Simulation summary

Within DFT-r2SCAN, Ag1 Ga1 La3 (Cmcm) is found to have a C11 of 66.0 GPa, a C12 of 30.6 GPa, a C13 of 25.5 GPa, a C22 of 41.7 GPa, a C23 of 30.3 GPa and a C33 of 68.8 GPa. Within DFT-r2SCAN, orthorhombic Tb₂TiO₅ (temperature: 600 K) is found to have an intragranular κ_lat along the a axis (grain size 100 nm) of 2.1 W/m·K, a single-grain lattice thermal conductivity κ_l (b axis, 100 nm grain) of 4.0 W/m·K and a c-axis κ_ph within one 100 nm crystallite of 2.4 W/m·K. Heusler ScPd2Sn (Fm-3m) (+3% uniaxial strain along [001], other dimensions held) was studied in DFT-PBEsol, where its room-temperature resistivity equals 62.3 micro-ohm cm. When unstrained ScPd2Sn (Fm-3m) is measured, the resistivity is 86.38 μΩ cm (polycrystal, 300 K, ac van der Pauw four-probe). Within r2SCAN+U, Na2Fe(SO4)F3 (P21/m) is found to have a c_v at 298 K of 0.810 J/(g K). Within r2SCAN with HSE06 band edges, a chlorine substitutional on oxygen in La6 O12 W1 (R3̄) (Wyckoff site 18f, x = 0.04, y = 0.86, z = 0.89) is found to have a (+1/0) level relative to the valence band maximum of 3.67 eV and a (+1/0) level's depth below the conduction band minimum of 0.90 eV. Within DFT-r2SCAN, Rb10 Sn12 Sr1 (I4̄3m) is found to have a vibrational Helmholtz free energy at 50 K of 12 meV per atom, a vibrational Helmholtz free energy at 100 K of 2 meV per atom, a vibrational Helmholtz free energy at 200 K of -35 meV per atom, a vibrational Helmholtz free energy at 298 K of -83 meV per atom, a vibrational Helmholtz free energy at 600 K of -276 meV per atom and a vibrational Helmholtz free energy at 1000 K of -593 meV per atom. MnO(SO4) (P-1) was studied in r2SCAN+U, where its mean-field transition temperature T_MF equals 484 K, its Curie–Weiss temperature equals 481 K and its width of the magnon spectrum equals 184 meV. N-type conduction in Ba1 Nb1 O6 Sr1 Y1 (P1̄) was studied in r2SCAN + spin-orbit coupling, where its (PF/τ)_max (300 K) equals 21 ×10¹⁰ W/(m K² s), its (PF/τ)_max (600 K) equals 54 ×10¹⁰ W/(m K² s) and its (PF/τ)_max (900 K) equals 80 ×10¹⁰ W/(m K² s). Within DFT-r2SCAN, wesselsite (strontium copper tetrasilicate) is found to have an average self-force constant of Sr of 110 N/m, an average self-force constant of Cu of 250 N/m, an average self-force constant of Si of 769 N/m and an average self-force constant of O of 366 N/m. Ga3BN4 (Cm) was studied in DFT-r2SCAN, where its Δa/a (%) per 1% ΔV/V equals 0.28, its percent change in lattice parameter b per 1% change in volume equals 0.41 and its percent c-axis strain at 1% volumetric strain equals 0.31. magnesium tantalate (Pbcn) was studied in DFT-r2SCAN, where its vibrational Helmholtz free energy at 50 K equals 73 meV per atom, its vibrational Helmholtz free energy at 100 K equals 72 meV per atom, its vibrational Helmholtz free energy at 200 K equals 64 meV per atom, its vibrational Helmholtz free energy at 298 K equals 49 meV per atom, its vibrational Helmholtz free energy at 600 K equals -31 meV per atom and its vibrational Helmholtz free energy at 1000 K equals -191 meV per atom. antifluorite dipotassium oxide (Fm3̄m) (gap: G0W0) was studied in G0W0 from r2SCAN, where its computed minimum direct G0W0 band gap without excitonic effects equals 4.24 eV. Cs 3d5/2 core-level photoemission in Cs1 Na1 O3 Sn1 (Cmcm) was studied in DFT-HSE06, where its binding energy relative to the valence band maximum equals 718.40 eV. Fe1 Nd3 O6 (Cmc2₁) was studied in r2SCAN+U, where its phonon cutoff frequency equals 656 cm⁻¹, its highest zone-center longitudinal optical phonon frequency equals 650 cm⁻¹, its phonon band center equals 306 cm⁻¹, its Debye temperature from the mean phonon frequency equals 588 K, its largest gap in the phonon spectrum equals 19 cm⁻¹ and its ZPVE equals 57.0 meV per atom. Within r2SCAN with HSE06 band edges, a sulfur antisite on the boron site in B1 Cu1 S1 Se1 (Cc) is found to have an unpaired electron number in the q = 0 state of 1, an unpaired electron number in the q = -1 state of 0.00, an unpaired electron number in the q = -2 state of 1 and an unpaired electron number in the q = -3 state of 0.00. Within DFT-r2SCAN, Pd5Au6Sn (Immm) is found to have an ε_2 at 3 eV excluding the intraband (Drude) term of 9.5 and an ε_2 at 5 eV excluding the intraband (Drude) term of 5.7. Within B3LYP, Cu3VS3Se (R3m) is found to have an average volume per atom of 22.2 Å³ per atom. Within DFT-r2SCAN, Ag1 Mg3 Zn1 (Cmcm) is found to have an average volume of magnesium atoms by Bader partitioning of 9.6 Å^3, an average volume of silver atoms by Bader partitioning of 34.8 Å^3 and an average volume of zinc atoms by Bader partitioning of 29.8 Å^3. P-4m2 AlInAs2(001) [zincblende (100)] on Fm-3m SrO(100) was studied in r2SCAN+rVV10 with HSE06 band edges, where its band offset VBM(AlInAs₂) − VBM(SrO) equals 2.36 eV and its band offset CBM(AlInAs₂) − CBM(SrO) equals -1.02 eV. In1 Nb6 Te8 (P6̄) was studied in DFT-r2SCAN, where its EFG V_zz (In) equals -6.05 ×10²¹ V/m², its asymmetry parameter of the electric field gradient at In equals 0.00, its modulus of the indium nuclear quadrupole coupling e²Qq/h equals 113 MHz and its highest NQR transition frequency for In equals 18.8 MHz. A neutral missing sodium atom (site 2 of 2) in sodium manganese silicate (Pc) (32-atom cell, chemical potentials of the pure elements) was studied in r2SCAN+rVV10 (remark: doubtful: it includes the strain energy of another functional's geometry), where its formation energy equals 3.12 eV. monoclinic HgCdO₂(100)/cubic GeTe(100) was studied in r2SCAN+rVV10 with HSE06 band edges, where its band offset VBM(HgCdO₂) − VBM(GeTe) equals -2.12 eV and its band offset CBM(HgCdO₂) − CBM(GeTe) equals -0.56 eV. Cu3 Si1 Zn1 (R3̄m) was studied in DFT-r2SCAN, where its spectral width of the indefinite-permittivity range equals 0.00 eV and its ⟨ε_2^inter⟩ (800–2500 nm) equals 56. Au2 La1 O16 S4 (C2/m) was studied in DFT-r2SCAN, where its m*_h (11° off [101]) equals 5.0 mₑ, its hole effective mass along [010] equals 5.2 mₑ and its m*_h (8° off [101̄]) equals 35 mₑ.